Simulation summary

Formula; Space group; Case; Theory; Remark; Theoretical band gap [eV]; expt.
MnAlSn; Cmcm; -; r²SCAN; -; 0.00; -
Gd3O4; P-3m1; -; r²SCAN; -; 0.00; -
ReNa2KCs2O6; C2/m; -; r²SCAN; -; 2.62; -
NiCo3Ti2SiGe3; P1; +2% strain applied along the [100] axis; HSE; -; 0.00; -
CeLiFr2Br6; Fm-3m; -; HSE; -; 4.80; -
AgCuHf2Ge4; P-4m2; -; GAM; -; 0.00; -
ZnScY; P4/nmm; -; r²SCAN; -; 0.00; -
BPO3; R3; -; GW (G0W0 from r2SCAN); -; 7.18; -
NaCr3S5; C2/m; -; HSE; -; 2.10; -
Cd4BeS2Te3; Cm; -; HLE17; -; 0.99; -
BeTe; F-43m; +1.6% biaxial strain in the (111) plane; LDA+SOC; -; 1.53; unstrained BeTe (F-43m): band gap 2.8 eV (indirect)
SnSrCl6; Fm-3m; -; HSE; -; 3.52; -
Mo4TiGe3; I4/mmm; -; HSE; -; 0.00; -
Mg2SeTe; P3m1; -; HSE; -; 2.63; -
ScCaAs; I4/mmm; -; r²SCAN; -; 0.00; -
trigonal GST-147; P-3m1; -; HSE06+D3; without spin-orbit coupling; 0.12; GeSb4Te7 (amorphous): optical gap 0.5 eV (film, optical transmission)
Ca3SiO; Imma; -; evGW@r2SCAN; -; 0.96; band gap 0.87 eV (powder, diffuse reflectance)
YHI2; R3m; -; HSE; -; 3.62; -
TbMo2Fe10; Immm; -; r²SCAN; 4f levels left out; 0.00; -
RuNb5; P4/mmm; -; SCAN; -; 0.00; -
Ru2CaO5; P42/mnm; -; HSE; -; 1.67; -
molybdenum; Im-3m; +3% strain applied along the [001] axis; HSE12s; -; 0.00; unstrained Mo (Im-3m): band gap 0 eV (a metal, no gap)
GaInO3 II; -; with r2SCAN cell and atomic positions; DD-RSH-CAM with spin-orbit coupling; -; 4.48; GaInO3 (β-Ga2O3 type, C2/m): band gap 3.3 eV (approximate)
AlLaNi2As2; P-3m1; -; LDA (VWN); -; 0.00; -
Ba3In2As4; Pnnm; -; HSE; -; 0.72; -
PbTiO3; Amm2; -; DD-r2SCANH; -; 3.21; -
SnN2H6F4; P21/c; -; HSE; -; 7.12; -
InZnRh4Sc2; R-3m; -; GGA-PBEsol; -; 0.00; -
ZnTlSbCl6; P312; -; HSE; -; 3.82; -
PdRb2CsF5; P4/mbm; -; HSE; -; 4.70; -
CrTl4Se4; C2/m; -; r2SCAN+rVV10; -; 0.00; -
Ag4Li; Immm; -; HSE12; -; 0.00; -